{"compound": "Sc5Ag4Zn", "space_group": "P4/mmm", "system": "-4.5% uniaxial strain along [110], other dimensions held", "method": "LDA", "calculated energy band gap [eV]": 0.00}
{"compound": "Ba2LaNpS6", "space_group": "P2_1/c, no. 14", "method": "HSE06", "calculated energy band gap [eV]": 1.84}
{"compound": "Cl9Cs3Hg2Pb", "space_group": "P-3m1, no. 164", "method": "HSE06", "calculated energy band gap [eV]": 1.28}
{"compound": "chalcopyrite AgGaSe2", "measured": "band gap 1.83 eV (chalcopyrite, 300 K)", "method": "HSE06+D3", "calculated energy band gap [eV]": 1.52}
{"compound": "Cl6InKU", "space_group": "P-31c, no. 163", "method": "r2SCAN+U", "calculated energy band gap [eV]": 1.67}
{"compound": "F12MnOs2", "space_group": "P-1, no. 2", "method": "HSE06", "calculated energy band gap [eV]": 3.37}
{"compound": "GaN", "space_group": "P4_2/mnm, no. 136", "measured": "GaN (P63mc): band gap 3.39 eV (bulk)", "method": "LDA", "calculated energy band gap [eV]": 2.02}
{"compound": "BiGaO3", "space_group": "P21/c", "system": "(001) surface, 3.8 Å film", "method": "HSE06", "calculated energy band gap [eV]": 4.68}
{"compound": "S2W", "space_group": "P-6m2, no. 187", "system": "at 1.5 GPa", "measured": "S2W (P-6m2): optical gap 2.0 eV (film, 1 layer, photoluminescence)", "method": "HSEsol", "calculated energy band gap [eV]": 1.80}
{"compound": "CuPdRbSe5", "space_group": "P2_1/m, no. 11", "method": "an optimally tuned hybrid with spin-orbit coupling", "calculated energy band gap [eV]": 1.96}
{"compound": "ordered Sr0.5Ca0.5O", "space_group": "I4_1/amd, no. 141", "method": "r²SCAN", "calculated energy band gap [eV]": 3.93}
{"compound": "Ca6OS7V", "space_group": "I4mm, no. 107", "method": "HSE06", "calculated energy band gap [eV]": 2.66}
{"compound": "Ba2BiMgSb", "space_group": "Cmc2_1, no. 36", "method": "r2SCAN+rVV10", "calculated energy band gap [eV]": 0.99}
{"compound": "Ca3CuN2O", "space_group": "P4/mmm", "system": "+1% uniaxial strain along [001]", "method": "r²SCAN", "calculated energy band gap [eV]": 0.00}
{"compound": "AgNiS4", "space_group": "P2/c, no. 13", "method": "HSE06", "calculated energy band gap [eV]": 0.00}
{"compound": "AsSbSiZn", "space_group": "Cc, no. 9", "method": "HSEsol+SOC", "calculated energy band gap [eV]": 1.28}